Computed values

Compound	Symmetry	Case	Method	Remark	Result	measured
CmRhAl	Pnma	-	r2SCAN meta-GGA	-	energy of formation -0.87 eV per atom	-
TaW3	Cmmm	-	EAM (force field)	-	lowest optical phonon at the zone centre (negative if imaginary) 78.12 cm⁻¹	-
MgZnO2	P4/mmm	-	DFT (PBEsol)	-	volume 9.5 Å³ per atom	-
Cs2Bi2Re2O11	P3	-	r2SCAN meta-GGA	-	density 5.37 g/cm³; cohesive energy 4.83 eV/atom	-
wurtzite BN	-	pressurized to 7.5 GPa	DFT (PBE)	-	hole mass (harmonic mean over directions) 0.696 m_e	-
fluorite-type AuGa2	-	-	r2SCAN meta-GGA	-	resistivity at 300 K 10.2 μΩ cm	resistivity = 13 μΩ cm (295 K, quoted from Jan et al.)
TeSe5	C2	-	PET-MAD-S 1.6 (machine-learned potential)	doubtful: the cell and its end members may not have kept one structure	energy of mixing from Te and Se in the P3121 structure -0.445 meV/atom	-
ZnB2O4	Pc	-	DFT (PBE)	-	volume 8.6 Å³ per atom	-